Calculated properties

crystal & symmetry & case & method & remark & result & measured \\
\hline
BaBi$_{2}$Ca$_{2}$ & P$\bar{3}$m1 & - & HSE06 hybrid DFT & - & volume 40.9 Å³/atom & - \\
BiGd$_{2}$O$_{2}$ & I4/mmm & [100], [001] shear strain component = +4.5% & HSE06 hybrid DFT & - & density of states within about 0.2 eV of the Fermi level 0.105 states/eV per atom; spin polarisation near the Fermi level -1.58 %; largest spin moment on one atom 6.924 μB & - \\
tetragonal ZrO$_{2}$(101) on cubic BP(111)B, lattice match 2 & - & - & r²SCAN+rVV10 & - & work of separation 1.41 J/m²; shortest distance across 1.62 Å; interface dipole -1.96 eV & - \\
Sc4MgGe4 & Pnma & - & r2SCAN meta-GGA & - & mean Bader charge (Sc) 1.49 e; mean Bader charge (Mg) 1.57 e; mean Bader charge (Ge) -1.88 e & - \\
Rb$_{2}$S$_{4}$Zn$_{3}$ & Ibam & (001) surface, top layer a half-occupied layer of Rb, then 2 S, from the bulk band edges & r2SCAN meta-GGA & - & surface ionization energy 2.78 eV & - \\
PdSb2O6 & P-31m & - & r2SCAN meta-GGA & - & distance to the next valence band of its spin 0.00 eV & - \\
Ti2WFe & P4/mmm & - & r²SCAN + SOC & - & orbital moments (spins along c, Fe) 0.052 μB; orbital moments (spins along a, Fe) 0.070 μB & - \\
O$_{3}$W & Pmc2$_{1}$ & NM calculation & r2SCAN meta-GGA & - & volume 13.9 Å³/atom & O3W (P21/c): volume 13.22 Å³/atom (diffraction) \\
ordered Ba$_{0.75}$Sr$_{0.25}$ & P$\bar{6}$m2 & - & r2SCAN meta-GGA & - & mean Bader basin volume (Ba) 60.3 Å³; mean Bader basin volume (Sr) 60.6 Å³ & - \\
Cu$_{8}$GaZn$_{2}$ & Immm & - & r2SCAN meta-GGA & - & interband ε2 (3 eV) 7.3; interband ε2 (5 eV) 6.0 & - \\
CoI$_{6}$Mg$_{2}$ & P$\bar{3}$1m & - & r²SCAN+U+rVV10 shifted to the HSE06 gap & - & onset of direct absorption at 1 per μm 3.04 eV; calculated onset above band gap 0.10 eV; onset of direct absorption at 10 per μm 3.47 eV; direct absorption at 589 nm 0.00 per μm; efficiency of an ideal solar cell 0.5 μm thick by direct absorption 4.2 % & - \\
O$_{2}$Y$_{2}$Zn & I4/mmm & - & r2SCAN meta-GGA & - & product of λ and the phonons' mean square energy in r2SCAN, with any correction for spin-orbit coupling 149 meV²; logarithmic mean energy of the phonons that couple in r2SCAN, with any correction for spin-orbit coupling 13.7 meV & - \\
CCo$_{2}$MnZn & P4/mmm & - & r²SCAN + SOC & - & magnetic anisotropy constant -1.49 MJ/m³; magnetic anisotropy energy -0.17 meV per magnetic atom; spin magnetisation 1.22 T & - \\
amorphous Ge30Se48Te22 & - & - & r²SCAN+rVV10 & a learned potential made the glass & mean Born charge (Ge) 2.33 e; mean Born charge (Se) -1.41 e; mean Born charge (Te) -0.14 e & - \\
Ge$_{2}$P$_{2}$S$_{6}$ & Pc & - & r²SCAN+rVV10 & - & energy above hull 19 meV/atom; cohesive energy 3.66 eV/atom; density 2.91 g/cm³ & - \\
Si2N3H & Cmc21 & - & r2SCAN meta-GGA & - & distance to the next valence band 0.00 eV & - \\
BaSi$_{2}$Y & Cmcm & - & r2SCAN meta-GGA & - & formation energy -0.67 eV/atom & - \\
AlNb$_{8}$ & Fmmm & - & r2SCAN meta-GGA & - & unscreened plasma energy of free electrons 3.71 eV; least unscreened plasma energy over polarisations 3.22 eV; lowest plasmon 20.53 eV; plasmonic quality −ε1/ε2 at 633 nm 0.52; sunlight absorbed by an opaque piece 31 %; daylight through a 10 nm film 22 % & - \\
AuCo$_{3}$Si$_{6}$ & R$\bar{3}$m & - & r2SCAN meta-GGA & - & formation energy -0.31 eV/atom & - \\
cubic Rb$_{2}$S(110) on triclinic Te$_{3}$SeO$_{8}$(001) & - & - & r²SCAN+rVV10 & - & work of separation 0.45 J/m²; shortest distance across 2.22 Å; interface dipole -1.40 eV & - \\
MnFe3Te4 & Cm & - & r²SCAN+U and HSE06 & signs depend on the cell's orientation & piezoelectric strain coefficient (d31) 3.3 pC/N; piezoelectric strain coefficient (d32) -1.9 pC/N; piezoelectric strain coefficient (d33) -0.5 pC/N; piezoelectric strain coefficient (d35) -1.5 pC/N & - \\
AuZn6Ga12 & R-3 & - & r2SCAN meta-GGA & - & states at the Fermi level per eV per atom of its element (Au 5d) 0.064; states at the Fermi level per eV per atom of its element (Zn 3d) 0.012; states at the Fermi level per eV per atom of its element (Ga 4s) 0.076; states at the Fermi level per eV per atom of its element (Ga 4p) 0.27 & - \\
AgInSe$_{4}$Sn & I$\bar{4}$ & - & r²SCAN+rVV10 & - & calculated least direct gap 1.06 eV; calculated band gap with spin-orbit coupling 0.97 eV & AgInSe4Sn (tetragonal): band gap 0.94 eV \\
AuMgPt$_{2}$ & P4/mmm & - & r2SCAN meta-GGA & - & states at Fermi level with spin-orbit coupling 0.59 per eV per atom & - \\
Ga$_{4}$Ir$_{3}$Ni & I4/mmm & - & r2SCAN meta-GGA & - & mean Bader charge (Ni) -0.04 e; mean Bader charge (Ir) -1.00 e; mean Bader charge (Ga) 0.76 e & - \\
InIr$_{2}$Mo & P4/mmm & - & r2SCAN meta-GGA & - & colour CIELAB (L*) 81; colour CIELAB (a*) -2; colour CIELAB (b*) 6; colour CIELAB (C*) 7 & - \\
La$_{3}$Mn$_{2}$N$_{6}$ & I4/mmm & - & r²SCAN + SOC & - & orbital moments (spins along c, Mn) -0.010 μB; orbital moments (spins along a, Mn) -0.008 μB & - \\
Cs2SrPaSe4 & P2/m & - & r²SCAN+rVV10 & - & sizes of spin moments (with spin-orbit coupling, Pa) 0.90 μB & - \\
Bi$_{2}$Mg$_{10}$Te$_{7}$ & P2$_{1}$ & light: 520, lifetime: 1, gap: HSE06, bands: semilocal & a photovoltaic cell's simulation (drift-diffusion, with HSE06's gap and AMSET on r²SCAN's bands) & - & cell efficiency under the laser at 520 nm 36.4 %; open-circuit voltage under the laser at 520 nm 1.20 V; short-circuit current per watt under the laser at 520 nm 399 mA/W; fill factor under the laser at 520 nm 76 % & - \\
BaPd2S4 & P21/m & - & r2SCAN meta-GGA & - & electron Frohlich coupling 1.33; electron polaron binding 20 meV; electron polaron mass 1.2 m_e; mean longitudinal polar phonon 15 meV & - \\
K2ScPuS4 & P2/m & - & HSE06 hybrid DFT & - & calculated band gap 2.25 eV & - \\
Cl$_{4}$Cs$_{2}$I$_{2}$Ti & I4/mmm & - & r²SCAN+rVV10 & - & energy above hull 12 meV/atom; cohesive energy 3.55 eV/atom; density 3.93 g/cm³; formation energy with spin-orbit coupling -1.918 eV/atom & - \\